First-principles data

In₂CdPd₉ (space group P3̄m1) was studied in PBEsol, where its atomic volume equals 15.6 Å3/atom.

Within PBEsol, ordered InAl₀.₅Ga₀.₅NAs (space group Pc) (periodic 2/2 multilayer) is found to have an atomic volume of 18.8 Å3/atom.

Ba2SrWO6 (space group C2/m) was studied in AM05, where its atomic volume equals 15.8 Å3/atom.

θ-Fe4Al13 (space group C2/m) was studied in r2SCAN0, where its atomic volume equals 14.9 Å3/atom.

Ba₂P₂Se₆ (space group P2₁/c) was studied in r2SCAN, where its atomic volume equals 29.6 Å3/atom. Experimentally, Ba2P2Se6 (P21/c) has a volume of 28.68 Å³/atom (diffraction).

Within rVV10, ordered Mg₀.₅Cd₀.₅O (space group R3m) is found to have an atomic volume of 14.5 Å3/atom.

Within LDA, TiZnF₆ (space group R3̄) is found to have an atomic volume of 11.9 Å3/atom.

Within PET-OMat-S (machine-learned potential), NiCo₄RuTi₄ (space group P4/mmm) is found to have an atomic volume of 13.0 Å3/atom.

Sr2Cu3O5 (space group Cmmm) (-2% biaxial strain in the (010) plane) was studied in r2SCAN, where its atomic volume equals 12.8 Å3/atom.

Within r2SCAN0, La₂O₆S (space group C2/c) is found to have an atomic volume of 13.6 Å3/atom.

perovskite FeEuO₃ was studied in r2SCAN+U, where its atomic volume equals 11.6 Å3/atom. In the lab, it shows a volume of 11.57 Å³/atom (diffraction).

Ga₂PtCa (space group Cmcm) was studied in r2SCAN, where its atomic volume equals 19.1 Å3/atom.

V₂Ca₂S₃O₃ (space group Fmm2) was studied in PBEsol (remark: not the ground state), where its atomic volume equals 14.8 Å3/atom.

Within PBEsol, GaIn₅As₃Sb₃ (space group Pmm2) is found to have an atomic volume of 30.4 Å3/atom.

GaNaO₂ (space group I4̄2d) was studied in optB88-vdW, where its atomic volume equals 13.1 Å3/atom. In experiments on GaNaO2 (Pna21), the volume is 13.12 Å³/atom (diffraction).

MoV (space group Fd3̄m) was studied in r2SCAN, where its atomic volume equals 14.4 Å3/atom.